{"compound": "Au₃MgTh₆", "space_group": "P6₃mc, no. 186", "system": "spin-paired calculation", "method": "DFT-r2SCAN", "heat of formation [eV/atom]": -0.31}
{"compound": "LaMnOSb", "space_group": "P4/nmm, no. 129", "method": "DFT-r2SCAN", "heat of formation [eV/atom]": -2.02}
{"compound": "EuFe₂As₂ (europium iron arsenide)", "space_group": "I4/mmm, no. 139", "method": "DFT-r2SCAN", "heat of formation [eV/atom]": -0.65}
{"compound": "HfTa2B6", "space_group": "C2/m", "method": "DFT-PBE", "heat of formation [eV/atom]": -0.78}
{"compound": "KMoF5", "space_group": "P4/mmm", "method": "DFT-PBE", "heat of formation [eV/atom]": -2.62}
{"compound": "P₂Pd₂Sr", "space_group": "I4/mmm, no. 139", "method": "DFT (LDA)", "heat of formation [eV/atom]": -0.92}
{"compound": "AuCs₂O₄Pd", "space_group": "Amm2, no. 38", "method": "DFT-r2SCAN", "heat of formation [eV/atom]": -0.92}
{"compound": "PPbSbSn", "space_group": "R3m, no. 160", "method": "RPBE", "remark": "doubtful: it includes the strain energy of another functional's geometry", "heat of formation [eV/atom]": 0.07}
{"compound": "Pd₂ReTa₂", "space_group": "I4/mmm, no. 139", "method": "DFT-r2SCAN", "heat of formation [eV/atom]": -0.44}
{"compound": "YMg2", "space_group": "I4/mmm", "measured": "YMg2 (P63/mmc): formation enthalpy -42.61 kJ/mol, or -0.1472 eV/atom (calorimetry)", "method": "DFT-PBEsol", "heat of formation [eV/atom]": -0.06}
{"compound": "FeSbSc", "space_group": "F4̄3m, no. 216", "method": "DFT-r2SCAN", "heat of formation [eV/atom]": -0.41}
{"compound": "lautite (AsCuS)", "measured": "formation enthalpy -64.3 kJ/mol, or -0.222 eV per atom (at 298 K, by electromotive force measurements)", "method": "DFT-r2SCAN", "heat of formation [eV/atom]": -0.24}